Calculated properties

[PET-OMAD-S (machine-learned potential)] PtTe2 in P-3m1: V/N = 24.5 Å³/atom; vs measured: volume 24.43 Å³/atom (diffraction)
[r2SCAN] La3Ag2Au9 in Immm: imaginary part of the dielectric constant due to interband transitions at 3 eV = 9.3, imaginary part of the dielectric constant due to interband transitions at 5 eV = 7.2
[r2SCAN] SrPd4In2Ga in R-3m: bare plasma frequency ω_pl = 5.68 eV, Fermi velocity v_F (rms) = 7.61 ×10⁵ m/s, ρλ = 12.4 ×10⁻¹⁶ Ω m², ħω_p,min = 4.13 eV, ω_p,max = 6.31 eV, resistivity × MFP along the best axis = 10.1 ×10⁻¹⁶ Ω m²
[r2SCAN] CaMo2O7 in P21: highest linear electro-optical (Pockels) coefficient = 1.61 pm/V, (n³r)_max = 7.02 pm/V, maximum n³r/ε with ε along the applied field = 1.06 pm/V
[HSE06] monoclinic arsenic triselenide in P21/c, antisite selenium on the arsenic sublattice, site multiplicity 4, Wyckoff letter e, coordinates 0.37 0.2 0.76: 0–0 transition energy for electron capture starting from charge state 0 = 1.06 eV, Franck–Condon shift for electron capture at charge 0 = 0.55 eV, mean phonon energy ħω for electron capture at q = 0 = 20 meV, lower limit on the Huang–Rhys factor for electron capture by a center of charge 0 = 28.0, classical electron capture barrier ΔE_b (initial charge 0) = 0.12 eV, emission peak energy for radiative electron capture in charge state 0 = 0.52 eV
[r2SCAN+rVV10 with HSE06 band edges] Fm-3m ErAs(100) on Fm-3m CaS(100) (remark: this method failed a lab check: a barrier's change between two metals on one substrate; 4f levels left out): Schottky barrier height for electrons = 0.926 eV, Schottky barrier height for holes = 2.47 eV
[r2SCAN] NbVWMo2 in P21/m: imaginary part of the dielectric constant due to interband transitions at 3 eV = 20, imaginary part of the dielectric constant due to interband transitions at 5 eV = 19
[r2SCAN] K3Na2AlF9 in P-3m1: partial DOS of Al 3p states at E_F per eV and Al atom = 0.00, partial DOS of F 2p states at E_F per eV and F atom = 0.40
[r2SCAN] γ-sodium molybdate: b-axis electron effective mass = 1.8 m₀, m_e* along a = 2.2 m₀, effective mass of electrons along the crystallographic c axis = 4.5 m₀
[r2SCAN+U] Sr2MnSn2O8 in C2/m, at T = 300 K: frequency at 50% cumulative lattice thermal conductivity = 56 cm^-1, frequency at 90% cumulative lattice thermal conductivity = 135 cm^-1
[r2SCAN+rVV10] SrSbAs in Pm: shortest Sb–As bond length = 2.70 angstrom, shortest Sr–As bond length = 3.26 angstrom, shortest Sr–Sb bond length = 3.28 angstrom
[r2SCAN shifted to the HSE06 gap] Sr2SiO3Cl2 in I4/m: n_∞ = 1.69, optical permittivity ε_opt = 2.86, n(589 nm) = 1.71, long-wavelength refractive-index anisotropy = 0.021, optical birefringence at 589 nm = 0.022, constringence = 56
[r2SCAN+rVV10 with HSE06 band edges] BaS(100)/trigonal SiO2(01-11) heterostructure: valence band offset E_v(BaS) − E_v(SiO2) = 2.36 eV, conduction band offset E_c(BaS) − E_c(SiO2) = -2.44 eV
[r2SCAN] Ba2AuAl3 in Fmmm: lightness in the CIE L*a*b* color space = 72, CIELAB a* = 12, b* coordinate in CIELAB colour space = 9, chroma C* = 15
[r2SCAN] LaCuSe2 in P21/c: valence-band separation E_v1 − E_v2 = 0.06 eV
[r2SCAN+U] Li8CoO5F in P1: hole effective mass at 3° from the a axis = 9.7 m₀, hole mass 3° off the (010) normal = 15 m₀
[HSE06] zinc-blende Si0.5Ge0.5, gallium–fluorine complex (Ga_Si–F_i), chemically ordered alloy (remark: Ga_Si–F_i(0) can rearrange into a lower defect; Ga_Si–F_i can rearrange into a lower defect; F_i can rearrange into a lower defect): E_bind for E_F at midgap (> 0 is attractive) = 0.08 eV, E_bind for neutral pair from neutral constituents (> 0 is attractive) = 1.17 eV
[r2SCAN] Ta3WOs in I4mm: V/N = 16.6 Å³/atom
[r2SCAN+U] Ba6Co6O16F in Cm: V/N = 13.9 Å³/atom
[r2SCAN+rVV10] Fm-3m Ag(100) on I41/amd YPO4(100), fit 2 (remark: this method failed a lab check: work of separation): work of separation per unit area = 0.665 J/m^2
[r2SCAN+U] Mg2NiO3 in C2/m: Néel temperature = 20 K, mean-field estimate of the ordering temperature = 34 K, Weiss temperature = 19 K, bandwidth of the spin-wave dispersion = 15 meV, maximum magnon propagation speed = 1.4 km/s, slowest magnon speed = 0.79 km/s
[r2SCAN] amorphous Fe62B21Ga17 (remark: a learned potential made the glass): harmonic specific heat at 100 K = 0.231 kJ/(kg K), harmonic specific heat at 150 K = 0.324 kJ/(kg K), harmonic specific heat at 200 K = 0.380 kJ/(kg K), harmonic specific heat at 250 K = 0.416 kJ/(kg K), harmonic specific heat at room temperature = 0.439 kJ/(kg K), harmonic specific heat at 400 K = 0.467 kJ/(kg K)
[r2SCAN+rVV10] Rb2Pu3S6 in C2/m: total magnetic moment per atom = 1.27 Bohr magnetons per atom
[r2SCAN] Cs2Rb3UO6 in C2/m: VB effective density of states at room temperature = 2.9e+20 cm⁻³, E(VB) − E(VB−1) in the spin channel of the valence-band maximum = 0.00 eV, energy separation between the spin-up and spin-down valence-band maxima = 0.13 eV
[r2SCAN+U+rVV10] RbTiI3 in C2/m: Ti-site μ_spin magnitude (incl. SOC) = 1.69 μ_B
[r2SCAN shifted to the HSE06 gap] LaBiO2S in P21/m: n_∞ = 2.39, optical permittivity ε_opt = 5.70, n(589 nm) = 2.51, long-wavelength refractive-index anisotropy = 0.098, optical birefringence at 589 nm = 0.120, constringence = 15
[r2SCAN+rVV10 with HSE06 band edges] BaCuScTe2Se in Cmcm, chromium incorporated on the scandium sublattice: number of unpaired spins in charge state 0 = 3, number of unpaired spins in charge state -1 = 4
[r2SCAN] YTa2Fe9 in R-3m: V/N = 13.9 Å³/atom
[r2SCAN] Ga7AlP8 in F-43m (remark: signs depend on the cell's orientation): second-order non-linear optical coefficient d14 = -38.4 pm/V
[r2SCAN+U and HSE06] ZrV2O6 in Cm (remark: signs depend on the cell's orientation): piezoelectric constant e31 = -0.20 C m⁻², piezoelectric constant e32 = 0.77 C m⁻², piezoelectric constant e33 = 1.79 C m⁻², piezoelectric constant e35 = 0.86 C m⁻²
[PBEsol] SrLaCu4Si4 in Cmmm: ΔH_f = -0.52 eV/atom
[r2SCAN] Na2Cu2(P2O7)F2 in C2/c: modulus of rigidity (G) = 30.1 GPa, Young's modulus (Y) = 77.1 GPa, Poisson coefficient = 0.28, ρ_calc = 3.68 g/cm3, K = 56.9 GPa, A^U = 1.6